First-principles data

Compound & Symmetry & expt. & Theory & Result \\
\hline
Ca2Mn(AsO4)2·2H2O & P-1 & - & HSE06 hybrid DFT & sizes of the largest moments within atomic spheres (Mn) 4.24 μB \\
Ir2Sr3O7 & P2/c & Ir2Sr3O7 (Ccce): ordered moment 0.36 μB (for Ir) & HSE06 hybrid DFT & sizes of the largest moments within atomic spheres (Ir) 0.45 μB; sizes of the largest moments within atomic spheres (O) 0.10 μB \\